composition, source, volume of the conventional unit cell [Å³]
"Sr2CoGe2O7 (P-421m, Z = 2, diffraction)", experimental, 355.4
"Sr (γ, bcc, Im-3m, 2 atoms per cell, above 605 C)", experimental, 113.4